Q: What does r2SCAN+U give for MgCo2O3 (P-3m1)?
A: The theoretical density is 5.49 g/cm3 and the formation energy with respect to competing phases is 5 meV atom⁻¹.

Task: estimate the DFT (r2SCAN) result for CsMoReO7 (R3).
Answer: theoretical density 4.46 g/cm3, formation energy with respect to competing phases 99 meV atom⁻¹ and cohesive energy (E_coh) 5.34 eV/atom

Q: What does DFT (r2SCAN) give for CsKTa2O6 (C2/m)?
A: The net magnetization is 0.00 μB/atom.

Q: What does DFT (r2SCAN) give for antiperovskite Ca3SbN?
A: The volume is 22.8 Å^3/atom.
When it is measured, the volume is 22.87 Å³/atom (diffraction).

Task: estimate the DFT (r2SCAN) result for YMgCo2 (Pmma).
Answer: theoretical density 5.23 g/cm3, cohesive energy (E_coh) 3.92 eV/atom and density of states at the Fermi energy 0.55 per eV per atom

Task: estimate the PET-MAD-S 1.6 (machine-learned potential) result for zinc telluride.
Answer: volume 28.5 Å^3/atom
In experiments on ZnTe (F-43m), the volume is 28.22 Å³/atom (diffraction).

Q: What does r2SCAN+rVV10 give for TaReTe4 (Pmmn)?
A: The theoretical density is 9.32 g/cm3 and the cohesive energy (E_coh) is 4.64 eV/atom.

Q: What does PBE+D4+U give for cubic zinc(II) sulfide (+2% uniaxial strain along [110], other dimensions held)?
A: The directionally averaged hole effective mass (harmonic mean) is 0.406 m_0, the E_strain is 2.727 meV atom⁻¹ and the applied uniaxial stress (σ > 0 for tension) is 2.550 GPa.
As measured, unstrained ZnS (zincblende, F-43m) has a hole mass of 0.59 m_e (300 K).

Task: estimate the DFT (r2SCAN) result for Zr2Ni2H (Pm).
Answer: shear modulus of elasticity 55 GPa and Young's modulus (Y) 147 GPa

Q: What does DFT (r2SCAN) give for Li8As2Te (Immm)?
A: The largest principal effective mass of holes is 7.27 m_0, the energy separation between the highest and second-highest valence bands at the VBM k-point is 0.75 eV, the minimum interband spacing to the next-higher band over near-edge electron states is 0.93 eV, the minimum energy spacing between the highest and second-highest valence bands near the band edge is 0.00 eV, the energy of the lowest opposite-spin conduction state above the conduction band minimum is 0.00 eV and the splitting between the spin-up and spin-down valence band maxima is 0.00 eV.

Q: What does PET-OMat-S (machine-learned potential) give for AlBNP (P3m1) (+0.5% uniaxial strain along [11-20])?
A: The E_strain is 0.228 meV atom⁻¹ and the applied uniaxial stress (σ > 0 for tension) is 1.409 GPa.

Q: What does DFT (r2SCAN) give for CsAuSi (Immm)?
A: The volume is 35.5 Å^3/atom.

Q: What does DFT (PBEsol) give for α-calcium fluoride (+4.5% biaxial strain in the (001) plane)?
A: The lowest zone-centre optic mode frequency (negative when imaginary) is 204.4 1/cm.

Task: estimate the r2SCAN+U result for SrCoFeO4 (Cc).
Answer: maximum local moment m_max 3.63 Bohr magnetons, net magnetization 0.11 T and lowest energy among non-FM spin configurations, referenced to FM -288 meV per magnetic atom

Task: estimate the r2SCAN+U result for corundum-type chromic oxide.
Answer: maximum local moment m_max 2.40 Bohr magnetons, net magnetization 0.00 T and lowest energy among non-FM spin configurations, referenced to FM -46.1 meV per magnetic atom
As measured, Cr2O3 (R-3c) has an ordered moment of 2.8 μB (for Cr, 4.2 K).

Task: estimate the DFT (r2SCAN) result for Mn4Al5Cr3O16 (P2).
Answer: maximum local moment m_max 3.95 Bohr magnetons, net magnetization 0.04 T and lowest energy among non-FM spin configurations, referenced to FM -39 meV per magnetic atom

Q: What does DFT (r2SCAN) give for NaAu4Zn4 (P4/mbm)?
A: The theoretical density is 10.60 g/cm3, the formation energy with respect to competing phases is 10 meV atom⁻¹, the cohesive energy (E_coh) is 2.57 eV/atom and the density of states at the Fermi energy is 0.26 per eV per atom.

Q: What does WC give for LiYS2 (R-3m) (on the lattice of LiYSe2)?
A: The directionally averaged hole effective mass (harmonic mean) is 0.902 m_0.

Q: What does DFT (r2SCAN) give for tantalum dihydride (P6_3mc)?
A: The theoretical density is 13.23 g/cm3, the formation energy with respect to competing phases is 22 meV atom⁻¹, the cohesive energy (E_coh) is 4.32 eV/atom and the density of states at the Fermi energy is 0.23 per eV per atom.

Task: estimate the DFT (r2SCAN) result for Fe2ZnAl5 (Pnnm).
Answer: maximum local moment m_max 1.59 Bohr magnetons, net magnetization 0.28 T, abs((N_↑ − N_↓)/(N_↑ + N_↓)) at EF 49 % and lowest energy among non-FM spin configurations, referenced to FM 6 meV per magnetic atom

Task: estimate the PET-OMAD-S (machine-learned potential) result for the (0001) surface of HfSn2 (P6222) (5.1 Å film).
Answer: surface energy σ 1.15 J/m2

Q: What does DFT (r2SCAN) give for rhodium dioxide (Pa-3)?
A: The theoretical density is 7.89 g/cm3, the formation energy with respect to competing phases is 56 meV atom⁻¹, the cohesive energy (E_coh) is 4.61 eV/atom and the density of states at the Fermi energy is 0.33 per eV per atom.
In experiments on RhO2 (tetragonal, P42/mnm), the density is 7.2 g/cm³ (298 K).

Q: What does r2SCAN+U give for Mn2VO4 (I4_1/amd)?
A: The theoretical density is 4.72 g/cm3.

Task: estimate the DFT (PBEsol) result for rock-salt scandium monosulfide (at 8 GPa).
Answer: electronic mean free path at T = 300 K 4.504 nm

Q: What does DFT (LDA) give for ScAlN2 (P4/mmm) (+3.6% uniaxial strain along [110], other dimensions held)?
A: The directionally averaged hole effective mass (harmonic mean) is 0.275 m_0, the E_strain is 15.22 meV atom⁻¹ and the applied uniaxial stress (σ > 0 for tension) is 13.02 GPa.

Task: estimate the HSE (33% exact exchange) defect energies in mass action result for GaAs with Mg impurities at 10^16.7 cm⁻³, grown at 520 °C under conditions corresponding to 0.6 on a scale from anion-poor (0) to anion-rich (1).
Answer: log10 of the p-type carrier density in 1/cm³ 16.69 and supersaturation in energy terms -0.328 eV

Q: What does PET-OMat-S (machine-learned potential) give for TaNbN (P4/nmm) (remark: without LO-TO splitting)?
A: The maximum zone-center phonon frequency (no LO-TO splitting) is 576 1/cm.

Q: What does r2SCAN+rVV10 give for AgSbI4 (Cmcm)?
A: The theoretical density is 5.42 g/cm3, the formation energy with respect to competing phases is 53 meV atom⁻¹ and the cohesive energy (E_coh) is 2.24 eV/atom.

Q: What does VASP (PBEsol with hybrid band edges) give for InP with Mg impurities at 10^19.6 cm⁻³, grown at 1000 °C under conditions corresponding to 0.65 on a scale from anion-poor (0) to anion-rich (1)?
A: The log10 of the p-type carrier density in 1/cm³ is 18.34, the log₁₀ of the solubility C_sol in cm⁻³ is 19.32 and the supersaturation in energy terms is 0.0536 eV.

Task: estimate the GW (G0W0@PBEsol) result for ZrPtGe (F-43m).
Answer: calculated electronic band gap 1.51 eV

Q: What does DFT (r2SCAN) give for niobium(IV) carbide (Pm-3m)?
A: The calculated electronic band gap is 0.00 eV.
Measurements on NbC (Fm-3m) find a band gap of 0 eV (a metal, no gap).

Task: estimate the DFT (r2SCAN) result for Mg2ZnN2 (P-3m1).
Answer: net magnetization 0.00 μB/atom